Calculated properties

formula, symmetry, system, measured, method, remark, highest Γ-point phonon frequency [1/cm]
Mo₃Ru₂Cu intermetallic, #123, -, -, DFT-PBEsol, without LO-TO splitting, 236
weberite-type Ba₂U₂O₇, -, -, -, r2SCAN+U, without LO-TO splitting, 737
Lu6Ga2N, Fm-3m, -, -, MACE-MPA-0 (machine-learned potential), without LO-TO splitting, 389
ZrZn₅ intermetallic, #65, -, -, DFT-HSE06, without LO-TO splitting, 224
aluminum gallium selenide AlGa₃Se₆, #1, -, -, B3LYP, without LO-TO splitting, 390
cubic barium disilicide, -, "+2% biaxial strain in (111), no Poisson relaxation", "BaSi2 (orthorhombic, Pnma): highest zone-centre phonon = 486 cm⁻¹ (film, Raman microscopy)", DFT (LDA), without LO-TO splitting, 356
VTe2, P-3m1, -, -, DFT (LDA), doubtful; without LO-TO splitting, 292
AlBP₂, #115, -, -, DFT-r2SCAN, without LO-TO splitting, 673
Ca2InCuP2, P-6m2, -, -, DFT (LDA), without LO-TO splitting, 362
copper iron oxide CuFe₅O₈, #216, -, -, PBEsol+U, without LO-TO splitting, 629
HgO₂ (mercury peroxide), #205, -, -, PET-MAD-S 1.6 (machine-learned potential), without LO-TO splitting, 866
tantalum iridium silicide TaIrSi, #216, -, -, DFT (LDA), without LO-TO splitting, 291
Sr₃La₃Zn₂RuO₁₂, #8, -, -, DFT-r2SCAN, has imaginary modes; without LO-TO splitting, 758
strontium calcium fluoride SrCa₂F₆, #162, +0.8% (0001) biaxial strain, -, PET-OMat-S (machine-learned potential), without LO-TO splitting, 372
lithium sodium indium chloride Li₂NaInCl₆, #146, fixed Li₂AgInCl₆ cell, -, DFT-PBEsol, without LO-TO splitting, 297
yttrium gallium nitride Y₄Ga₂N, #139, -, -, DFT-HSE06, without LO-TO splitting, 440